Calculated properties

trigonal PbCa2S3 (space group P-3m1); r2SCAN; frequency of the lowest Γ-point optical mode (negative values denote imaginary frequencies): 58.23 cm-1; lattice thermal conductivity (κ_xx + κ_yy + κ_zz)/3 at 300 K: 2.858 W/m·K; κ_L (⊥ c, 300 K): 3.181 W/m·K; κ_ph ∥ c at 300 K: 2.211 W/m·K; orientation-averaged phonon thermal conductivity at 300 K for isotopically pure material: 2.878 W/m·K
triclinic MnCuSe2 (space group P1); r2SCAN; average volume per atom: 20.2 Å³ per atom
monoclinic TaNpBa2O6 (space group C2/m); r2SCAN; m*_DOS (electrons): 1.6 m_0; conduction band effective density of states N_c at 300 K: 5.1e+19 cm⁻³; energy offset of the next same-spin conduction band: 0.06 eV; effective hole mass: 18 m_0; hole DOS effective mass: 20 m_0; N_v at 300 K: 2.3e+21 cm⁻³
Sr5Sn2P6 (space group Pbam); r²SCAN+rVV10; average phonon frequency of the Sr atoms: 112 cm-1; average phonon frequency of the Sn atoms: 134 cm-1; average phonon frequency of the P atoms: 230 cm-1
tetragonal Al4Zn4Mg5 (space group I4/m); r2SCAN; theoretical band gap: 0.00 eV
orthorhombic TiGe (space group Pnma), treated as non-magnetic; r2SCAN; average volume per atom: 15.9 Å³ per atom
hexagonal lanthanum sesquioxide, N–Si complex (N_O–Si_La); HSE06 (remark: N_O–Si_La(+6) may not be converged; N_O–Si_La(+5) may not be converged); (6+/5+) defect level above the top of the valence band: 1.28 eV; (6+/5+) defect level below the bottom of the conduction band: 4.03 eV
PbPa2NpO8 (space group I-4m2); r2SCAN; m_e*: 4.60 m_0
tetragonal Fe2ErSi2 (space group I4/mmm); r2SCAN; 400–700 nm absorption cross section per volume of a sphere in water in the small-particle limit: 17 μm²/μm³; 700–1350 nm absorption cross section per volume of a sphere in water in the small-particle limit: 6.6 μm²/μm³
Cd2Mn3O8 (space group C2/m); r²SCAN+U; N_v at 300 K: 1.5e+20 cm⁻³; VB1–VB2 splitting in the spin channel of the VBM: 0.15 eV; energy spacing ΔE between the α- and β-spin valence-band tops: 0.34 eV
orthorhombic WTaHf2Si2 (space group Pmn2_1); r2SCAN; average volume per atom: 16.9 Å³ per atom
zinc-blende HgSe (space group F-43m), on the r2SCAN+rVV10 structure; HSE06 with spin-orbit coupling; theoretical band gap: 0.00 eV [observed: band gap 0.0 eV (zero-gap material)]
orthorhombic Al6PAs5 (space group C222), neutral missing Al atom (next to 4 As), 48 atoms/cell; r2SCAN; net spin magnetic moment per cell: 3 μ_B; maximum local spin moment: 0.337 μ_B
monoclinic rubidium vanadium(III) pyrophosphate (RbVP2O7) (space group P2_1/c); r²SCAN+U; E_above_hull: 0.0 meV per atom; ρ: 3.42 g/cm^3
PtNi2Cu5 (space group I4/mmm), (100) surface, 9.0 Å film; HISS (remark: doubtful: it includes the strain energy of another functional's geometry); surface energy per unit area: 1.72 J/m²
trigonal Mg2BaSb2 (space group P-3m1), p-type carriers; HSE06 + spin-orbit coupling; peak relaxation-time-normalized power factor at 900 K with S at least 100 μV K⁻¹ in absolute value: 29 ×10¹⁰ W/(m K² s)
KSH (space group P21/m); HSE06; electronic part of the relative permittivity (ε_el): 2.66; index of refraction: 1.63; linear birefringence: 0.059; below-gap reflectance: 0.058; α_el: 5.91 Å³ per formula unit
Sr4RhAg3 (space group R-3m); r2SCAN; incompressibility: 36 GPa
tetragonal CoBa2F6 (space group I4/mmm); r²SCAN+U shifted to the HSE06 gap; zero-frequency electronic refractive index: 1.58; electronic part of the relative permittivity (ε_el): 2.49; 589 nm refractive index: 1.59; double refraction at long wavelengths: 0.004; Δn at 589 nm: 0.005; Abbe number V_d: 80
hexagonal Sn3PdRh2Y3 (space group P-62m); PBEsol + spin-orbit coupling; plasma frequency ω_p: 3.4 eV; rms Fermi velocity √⟨v_F²⟩: 0.47 ×10⁶ m/s; ħω_ln: 12 meV; λ-weighted rms phonon frequency √⟨ω²⟩: 14 meV; electron-phonon coupling constant λ times mean square phonon energy: 59 meV²; λ-weighted median phonon energy: 13 meV
orthorhombic CuPtCa (space group Imma); r2SCAN; Cu NQCC (absolute value): 31.9 MHz; highest Cu NQR frequency: 17.5 MHz
monoclinic Ba2B4Se13 (space group P2_1/c), P substitutional on Se, 4e site, x = 0.04, y = 0.15, z = 0.84, in the growth limit that most favours the defect; r²SCAN with HSE06 band edges (remark: further charges may be stable); E_form at the VBM (q = 0): 1.76 eV; E_form at the VBM (q = -1): 2.57 eV
β-Sn (space group I41/amd), +1.2% biaxial strain in the (100) plane; PBEsol; bulk resistivity at room temperature: 10.6 μΩ-cm [observed: unstrained Sn (β (white tin), I41/amd): resistivity 11 μΩ cm (273 K)]
interface of ZnSe with Ge0.875Si0.125, pseudomorphic on Ge(110); HSE06 + spin-orbit coupling; VBO (ZnSe − Ge0.875Si0.125): -1.49 eV; theoretical band gap of ZnSe: 2.32 eV; theoretical band gap of Ge0.875Si0.125: 0.767 eV
tetragonal Al2Pd2La (space group P4/nmm), (104) face; r2SCAN; surface energy per unit area: 1.32 J/m²
NiAs-type cobalt monoselenide (space group P6_3/mmc); r2SCAN; unscreened intraband plasma energy: 5.35 eV; unscreened plasma energy (minimum over polarisation directions): 4.69 eV; lowest plasmon energy: 21.59 eV; plasmonic quality factor −ε_1/ε_2 at 633 nm: 0.32; fraction of incident sunlight absorbed by an opaque specimen: 42 %; luminous transmittance T_lum for a 10 nm thin film: 36 %
monoclinic SnCd2Sr3Ge (space group C2/c); PBEsol (remark: doubtful: it relaxed to a cell whose proportions differ from the given one's by over 8%); average DOS within approximately ±0.4 eV of the Fermi level: 0.565 states/eV per atom; ΔE relative to the Imm2 configuration: -2.247 meV per atom
LiPbBiF8 (space group I-4); r²SCAN shifted to the HSE06 gap; zero-frequency electronic refractive index: 1.69; electronic part of the relative permittivity (ε_el): 2.84; 589 nm refractive index: 1.72; double refraction at long wavelengths: 0.034; Δn at 589 nm: 0.045; Abbe number V_d: 25
monoclinic Hf2CO2 (space group C2/m); r²SCAN+rVV10; magnetic moment: 0.00 μB per atom
BaLaMgRuO6 (space group I-4); r2SCAN; max. atomic moment: 1.54 μ_B; volume magnetization μ_0M: 0.00 T; ferromagnetic stabilization energy relative to the lowest competing magnetic order: -32 meV per magnetic atom
TeO3 (space group P6322); PBEsol; average volume per atom: 11.2 Å³ per atom [observed: TeO3 (R-3c): volume 11.27 Å³/atom (diffraction)]
orthorhombic Bi2NiY5 (space group Pnma); r²SCAN+rVV10; electric field gradient V_zz at Ni: -3.19 ×10²¹ V/m²; Ni-site field-gradient asymmetry parameter: 0.18; Ni NQCC (absolute value): 12.5 MHz; highest Ni NQR frequency: 6.29 MHz; electric field gradient V_zz at Bi: -14.0 ×10²¹ V/m²; Bi-site field-gradient asymmetry parameter: 0.74